Calculated properties

Formula & Symmetry & Case & Functional & Remark & Result & measured \\
\hline
RbScTe2 & P63/mmc & - & LDA & - & volume 31 Å³/atom & - \\
InGaS$_{3}$ & P6$_{3}$/mmc, hexagonal & - & vdW-DF3-opt2 & - & lowest optical phonon at the zone centre (negative if imaginary) -137.8 cm⁻¹ & - \\
Na$_{2}$Cu$_{2}$SnS$_{4}$ & C2/m, monoclinic & - & r²SCAN & - & mean Bader basin volume (Na) 9.8 Å³; mean Bader basin volume (Cu) 12.8 Å³; mean Bader basin volume (Sn) 15.1 Å³; mean Bader basin volume (S) 28.2 Å³ & - \\
GdPdP & P6$_{3}$/mmc, hexagonal & - & r²SCAN & - & rms displacement at 298 K (Gd, c) 0.077 Å; rms displacement at 298 K (Gd, perpendicular to c) 0.085 Å; rms displacement at 298 K (Pd, c) 0.099 Å; rms displacement at 298 K (Pd, perpendicular to c) 0.079 Å; rms displacement at 298 K (P, c) 0.116 Å; rms displacement at 298 K (P, perpendicular to c) 0.075 Å & - \\
PbMgSe$_{2}$ & Pmc2$_{1}$, orthorhombic & on the lattice of PbCdSe2 & r²SCAN & - & electron effective mass 0.61 m_e & - \\
KMnUS$_{3}$ & Cmcm, orthorhombic & - & r²SCAN & - & formation energy -1.6 eV/atom & - \\
RaSn$_{2}$Cl$_{6}$ & C2/m, monoclinic & - & r2SCAN+rVV10 & - & energy above hull 40 meV/atom; cohesive energy 3.59 eV/atom; density 4.13 g/cm³; formation energy with spin-orbit coupling -1.755 eV/atom & - \\
AgCu$_{2}$GaS$_{4}$ & I$\bar{4}$2m, tetragonal & - & r²SCAN & - & calculated band gap 0.0 eV & - \\
Sr$_{3}$AlSi$_{3}$ & C2/m, monoclinic & - & r²SCAN & - & elastic constant (C44) 38.7 GPa; elastic constant (C55) 32.5 GPa; elastic constant (C66) 26.0 GPa; elastic constant (C15) -0.6 GPa; elastic constant (C25) 3.0 GPa; elastic constant (C35) -2.3 GPa & - \\
Ba$_{2}$AgSi$_{3}$ & Fddd, orthorhombic & holes & r2SCAN with spin–orbit coupling & The undoped crystal's own electrons and holes change the coefficient by 10 μV/K or more up to 10¹⁹ per cm³ at 300 K, up to 10²⁰ at 600 K and up to 10²¹ at 900 K, and the second set's often at heavier doping and lower temperature too. Those values, of which some even have their sign reversed, hang on the gap, and on giving electrons and holes the same relaxation time. r2SCAN usually makes a gap too narrow & highest power factor over relaxation time (300 K) 13 ×10¹⁰ W/(m K² s); highest power factor over relaxation time (600 K) 15 ×10¹⁰ W/(m K² s) & - \\
ZnCrN$_{2}$ & P6$_{3}$mc, hexagonal & - & PBEsol+DMFT & - & calculated band gap 0.3 eV & - \\
Cmcm NiB(010) on P42/mnm SnO2(110) & - & - & r2SCAN+rVV10 & this method failed a lab check: work of separation & work of separation 1.24 J/m² & - \\
LiCu$_{2}$Ge & Fm$\bar{3}$m, cubic & - & PET-OMAD-S (machine-learned potential) & - & shear modulus (Hill average) 37.24 GPa; Young's modulus (Hill average) 99.20 GPa; elastic constant C11 111.4 GPa; elastic constant C12 91.84 GPa; elastic constant C44 82.95 GPa; Poisson's ratio (Hill average) 0.332 & - \\
Sb$_{2}$S$_{3}$ & C2/m, monoclinic & - & r2SCAN+rVV10 & - & shear modulus 10.7 GPa; Young's modulus 27.5 GPa; Poisson ratio 0.28; density 4.41 g/cm³; hydrostatic bulk modulus 16.1 GPa; universal anisotropy index 5.6 & Sb2S3 (Pnma): bulk modulus 27.2 GPa (300 K, synchrotron powder XRD); Sb2S3 (stibnite, Pnma): density 4.627 g/cm³ \\
a-Nb–O (28.6 at.% Nb and 71.4 at.% O) & - & oxygen-site hydrogen, mean over sites, Fermi level at the valence band's top, against H2 molecules and O2 molecules & HSE06 & this method failed its lab check; a learned potential made the glass; the carrier often lies away from the defect & formation energy (charge -1) 8.07 eV & - \\
Nb$_{2}$BeB & Amm2, orthorhombic & - & r²SCAN & - & nearest neighbours (Be–B) 2.00 Å; nearest neighbours (Nb–B) 2.45 Å; nearest neighbours (Nb–Be) 2.46 Å & - \\
CoNi$_{2}$Ir$_{8}$ & C2/m, monoclinic & - & r²SCAN & - & largest spin moment within a sphere 1.96 μB & - \\
Pd$_{2}$S$_{3}$ & Cmcm, orthorhombic & - & r2SCAN+rVV10 & - & hole mass (along a) 0.18 m_e; hole mass (along b) 2.5 m_e; hole mass (along c) 5.0 m_e & - \\
ZrO$_{2}$(100) [P4$_{2}$/nmc] with a Pd$_{3}$S(001) [Cmcm] overlayer & - & - & r2SCAN+rVV10 & this method failed a lab check: work of separation & work of separation 1.56 J/m² & - \\
InAlPAs & P3m1, trigonal & - & PET-OMat-S (machine-learned potential) & - & shear modulus (Hill average) 32.70 GPa; Young's modulus (Hill average) 83.33 GPa; elastic constant C11 106.5 GPa; elastic constant C12 42.75 GPa; elastic constant C13 31.74 GPa; elastic constant C33 128.6 GPa & - \\
Ca2Ir12P7 & P-3 & - & r²SCAN & - & states at the Fermi level 0.51 per eV per atom & - \\
MoPt$_{6}$Zn & P4/mmm, tetragonal & - & r²SCAN & - & states at the Fermi level 0.52 per eV per atom & - \\
CaPtGa & Pnma, orthorhombic & - & r²SCAN & - & shear modulus 25 GPa; Young's modulus 70 GPa & - \\
NbMo$_{3}$B$_{4}$ & Amm2, orthorhombic & - & r²SCAN & - & volume 11 Å³/atom & - \\